DFT results

r²SCAN run on Co2ScZr3 (Pmc2_1, #26) finished: Neel temperature = 272 K, mean field temperature = 369 K
r²SCAN run on AuTi (P4/mmm, #123) finished: Neel temperature = 207 K, mean field temperature = 346 K, magnon bandwidth = 409 meV; vs measured: AuTi (Pmma): Néel temperature 36 K (give or take 2, by neutron diffraction, on a polycrystal)
r²SCAN run on CuMnRbS2 (I-4m2, #119) finished: Neel temperature = 238 K, mean field temperature = 569 K, Curie Weiss temperature = -542 K, magnon bandwidth = 64 meV, fastest magnon speed = 26 km/s, slowest magnon speed = 0.70 km/s
r²SCAN run on MoNa2O6Pa (C2/m, #12) finished: Neel temperature = 24 K, mean field temperature = 54 K, Curie Weiss temperature = -11 K, magnon bandwidth = 35 meV, fastest magnon speed = 17 km/s
r2SCAN+rVV10 run on Ba2InMnS5 (Cmc2_1, #36) finished: Neel temperature = 99 K, mean field temperature = 297 K, Curie Weiss temperature = -169 K, magnon bandwidth = 41 meV, fastest magnon speed = 21 km/s
r²SCAN run on RhTi4Zr (C2/m, #12) (remark: The state that began with all its spins parallel has lost its moments, and lies 2.2 meV per spin above this order in r2SCAN, which is far less than parallel spins do in the model. So its spins don't follow the model, and none of these values can be relied on) finished: Neel temperature = 55 K, mean field temperature = 79 K, Curie Weiss temperature = -43 K, magnon bandwidth = 152 meV, fastest magnon speed = 41 km/s, slowest magnon speed = 22 km/s
r²SCAN run on F6Fe3O6Sb4 (R3m, #160) finished: Neel temperature = 100 K, mean field temperature = 160 K, Curie Weiss temperature = -171 K, magnon bandwidth = 22 meV, fastest magnon speed = 7.8 km/s
r2SCAN+U run on Li2NiO4Pb (Imma, #74) finished: Neel temperature = 17 K, mean field temperature = 28 K, Curie Weiss temperature = 5.3 K, magnon bandwidth = 14 meV, fastest magnon speed = 1.9 km/s, slowest magnon speed = 1.1 km/s
r²SCAN run on Co3Sn2Y (P6/mmm, #191) finished: Neel temperature = 448 K, mean field temperature = 632 K, Curie Weiss temperature = 407 K, magnon bandwidth = 406 meV, fastest magnon speed = 37 km/s
r²SCAN run on IrO6Y2 (P2_1/c, #14) finished: Neel temperature = 41 K, mean field temperature = 65 K, Curie Weiss temperature = -115 K, magnon bandwidth = 17 meV, fastest magnon speed = 9.9 km/s
r2SCAN+U run on F6MoY (R-3, #148) finished: Neel temperature = 0.72 K, mean field temperature = 1.2 K, Curie Weiss temperature = -3.0 K, magnon bandwidth = 0.37 meV, fastest magnon speed = 0.27 km/s, slowest magnon speed = 0.07 km/s
r2SCAN+U run on Ca2AlVO5 (Cm) finished: Neel temperature = 73 K, mean field temperature = 114 K, Curie Weiss temperature = 1.1 K, magnon bandwidth = 37 meV, fastest magnon speed = 14 km/s, slowest magnon speed = 2.0 km/s
r²SCAN run on Gd2MgPtO6 (P21/c) finished: Neel temperature = 3.6 K, mean field temperature = 5.2 K, Curie Weiss temperature = -5.4 K, magnon bandwidth = 0.41 meV, fastest magnon speed = 0.14 km/s
r²SCAN run on RaMoO3 (P4/mmm) finished: Neel temperature = 565 K, mean field temperature = 734 K, magnon bandwidth = 283 meV, fastest magnon speed = 94 km/s, slowest magnon speed = 57 km/s
r²SCAN run on Li4MgO6Re (C2, #5) finished: Neel temperature = 41 K, mean field temperature = 58 K, Curie Weiss temperature = 29 K, magnon bandwidth = 51 meV, fastest magnon speed = 8.5 km/s, slowest magnon speed = 3.1 km/s; vs measured: Li4MgO6Re (C2/m): Curie-Weiss temperature -166 K
r2SCAN+U run on NiB2O4 (C2/c) finished: Neel temperature = 17 K, mean field temperature = 26 K, Curie Weiss temperature = -26 K, magnon bandwidth = 8.6 meV, fastest magnon speed = 4.8 km/s, slowest magnon speed = 0.95 km/s
r2SCAN+U run on BaCo2(P2O7)2 (P-1) finished: Neel temperature = 37 K, mean field temperature = 60 K, Curie Weiss temperature = -71 K, magnon bandwidth = 8.4 meV, fastest magnon speed = 5.4 km/s, slowest magnon speed = 1.6 km/s
r2SCAN+rVV10 run on Bi2CrSe4Cl (C2/m) finished: Neel temperature = 87 K, mean field temperature = 166 K, Curie Weiss temperature = 102 K, magnon bandwidth = 52 meV, fastest magnon speed = 6.9 km/s, slowest magnon speed = 3.6 km/s
r²SCAN run on Ti6MnCu (I4/mmm) (remark: With all its spins parallel, the crystal lies 8.9 meV per spin above this order in r2SCAN, which is far less than in the model. So its spins don't follow the model, and none of these values can be relied on) finished: Neel temperature = 156 K, mean field temperature = 242 K, Curie Weiss temperature = -242 K, magnon bandwidth = 256 meV, fastest magnon speed = 91 km/s, slowest magnon speed = 54 km/s
r2SCAN+U run on ilmenite-type MnO3Sn finished: Neel temperature = 28 K, mean field temperature = 41 K, Curie Weiss temperature = -57 K, magnon bandwidth = 4.2 meV, fastest magnon speed = 1.6 km/s; vs measured: MnO3Sn (corundum, R-3c): Curie-Weiss temperature -190 K (powder, high-pressure phase, fit above 50 K)
r²SCAN run on Sc2HfFe (Pnma) finished: Neel temperature = 158 K, mean field temperature = 210 K, Curie Weiss temperature = -62 K, magnon bandwidth = 86 meV, fastest magnon speed = 31 km/s, slowest magnon speed = 13 km/s
r2SCAN+rVV10 run on At2ClGd (C2/m, #12) finished: Neel temperature = 1.4 K, mean field temperature = 5.0 K, Curie Weiss temperature = -5.6 K, magnon bandwidth = 0.34 meV, fastest magnon speed = 0.16 km/s
r²SCAN run on Cs3H5Mn (I4/mcm, #140) finished: Neel temperature = 9.2 K, mean field temperature = 14 K, Curie Weiss temperature = -37 K, magnon bandwidth = 1.9 meV, fastest magnon speed = 1.2 km/s
r²SCAN run on MgNTiZr2 (P4/mmm, #123) finished: Neel temperature = 65 K, mean field temperature = 126 K, Curie Weiss temperature = 89 K, magnon bandwidth = 159 meV, fastest magnon speed = 22 km/s, slowest magnon speed = 6.7 km/s
r2SCAN+U run on CaFeGe2O6 (C2/c, #15) finished: Neel temperature = 22 K, mean field temperature = 37 K, Curie Weiss temperature = 17 K, magnon bandwidth = 8.2 meV, fastest magnon speed = 1.0 km/s, slowest magnon speed = 0.80 km/s
r²SCAN run on Ni2Se2Tl (I4/mmm, #139) finished: Neel temperature = 266 K, mean field temperature = 527 K, Curie Weiss temperature = 481 K, magnon bandwidth = 547 meV
r2SCAN+U run on FeNa2O4Rh (P2/m, #10) finished: Neel temperature = 15 K, mean field temperature = 49 K, Curie Weiss temperature = 40 K, magnon bandwidth = 13 meV, fastest magnon speed = 0.39 km/s, slowest magnon speed = 0.23 km/s
r²SCAN run on CoCu3La2 (Pmm2, #25) finished: Neel temperature = 363 K, mean field temperature = 519 K, Curie Weiss temperature = 432 K, magnon bandwidth = 470 meV, fastest magnon speed = 46 km/s
r2SCAN+rVV10 run on HfMn2Se6 (C2/m, #12) finished: Neel temperature = 200 K, mean field temperature = 354 K, Curie Weiss temperature = 290 K, magnon bandwidth = 90 meV, fastest magnon speed = 8.0 km/s, slowest magnon speed = 3.3 km/s
r²SCAN run on C2MnY2 (Pnma, #62) (remark: With all its spins parallel, the crystal lies 31 meV per spin above this order in r2SCAN, which is far less than in the model. So its spins don't follow the model, and none of these values can be relied on) finished: Neel temperature = 237 K, mean field temperature = 559 K, Curie Weiss temperature = -613 K, magnon bandwidth = 301 meV, fastest magnon speed = 98 km/s, slowest magnon speed = 36 km/s
r²SCAN run on KGd2CuMo4O16 (C2/c) finished: Neel temperature = 0.15 K, mean field temperature = 1.0 K, Curie Weiss temperature = -1.4 K, magnon bandwidth = 0.078 meV, fastest magnon speed = 0.037 km/s
r2SCAN+U run on InMgO4V (P4_122, #91) finished: Neel temperature = 15 K, mean field temperature = 81 K, Curie Weiss temperature = -92 K, magnon bandwidth = 21 meV, fastest magnon speed = 6.6 km/s, slowest magnon speed = 2.3 km/s